Compound; Symmetry; Theory; Remark; Result; experiment
monoclinic CaCrP2O7; P21/c; hybrid DFT (HSE06); -; size of the largest magnetic moment inside any chromium atomic sphere 3.19 μB; -
IrTe2/ML Sb2Te3 junction; -; r²SCAN+rVV10 with HSE06 band edges; this method failed a lab check: a barrier's change between two contacts, against spectra; "electron Schottky barrier 0.229 eV; hole Schottky barrier 0.505 eV"; -
trigonal Ti3Te4Se2; P3m1; r²SCAN+rVV10; -; "Ti 3d PDOS per atom integrated over occupied states 2.8; normalized first moment of the occupied Ti 3d projected density of states about E_F -2.63 eV; Te 5s PDOS per atom integrated over occupied states 1.8; normalized first moment of the occupied Te 5s projected density of states about E_F -11.23 eV; Te 5p PDOS per atom integrated over occupied states 4.3; normalized first moment of the occupied Te 5p projected density of states about E_F -2.81 eV"; -
monoclinic HgPb2Cl4; C2/m; HISS; -; V/N 38.2 Å³/atom; -
cubic RbSrCoH6; F-43m; DFT (r2SCAN); -; "ΔE_hull 1 meV atom⁻¹; atomisation energy per atom 2.78 eV atom⁻¹; crystal density 3.44 g/cm3"; -
monoclinic Na2CuZnF6; P21/c; DFT (r2SCAN); -; "d_NN(Cu–F) 1.91 Å; d_NN(Zn–F) 1.93 Å; d_NN(Na–F) 2.27 Å"; -
CdI2O6 bilayer; -; r²SCAN+rVV10; this method failed a lab check: normal stiffness; interfacial normal stiffness 107 GPa/nm; -
hexagonal Y3Mg3CuAuAl; P-6; DFT (r2SCAN); -; "imaginary part of the interband dielectric function at 0.5 eV 55; imaginary part of the interband dielectric function at 0.75 eV 55; imaginary part of the interband dielectric function at 1 eV 35; imaginary part of the interband dielectric function at 1.25 eV 24; imaginary part of the interband dielectric function at 1.5 eV 29; imaginary part of the interband dielectric function at 2 eV 18"; -
NdBr2Cl; Cmcm; hybrid DFT (HSE06); 4f levels left out; computed minimum direct energy gap 4.30 eV; -
monoclinic NiZr; P21/m; PET-OMat-S (machine-learned potential); -; V/N 16.7 Å³/atom; NiZr (Cmcm): volume = 16.65 Å³/atom (diffraction)
LaScO2S; P4mm; DFT (r2SCAN); -; "hydrostatic pressure coefficient of the energy gap 15.3 meV/GPa; computed bandgap volume deformation potential α_V -1.47 eV; bulk modulus 96.0 GPa"; -
monoclinic AuSn2As3; Cc; r²SCAN + SOC; The undoped crystal's own electrons and holes change the coefficient by 10 μV/K or more up to 10²⁰ per cm³ at 300 K, up to 10²⁰ at 600 K and up to 10²¹ at 900 K, and the second set's often at heavier doping and lower temperature too. Those values, of which some even have their sign reversed, hang on the overlap, and on giving electrons and holes the same relaxation time. r2SCAN can close a real gap. HSE06 gives these bands no gap; "S (undoped, highest-σ direction, 300 K) 1 uV/K; S (undoped, highest-σ direction, 600 K) -5 uV/K; S (undoped, highest-σ direction, 900 K) -13 uV/K; zero-doping Seebeck coefficient at room temperature in the second most conductive principal direction -23 uV/K; zero-doping Seebeck coefficient at 600 K in the second most conductive principal direction -44 uV/K; zero-doping Seebeck coefficient at 900 K in the second most conductive principal direction -56 uV/K"; -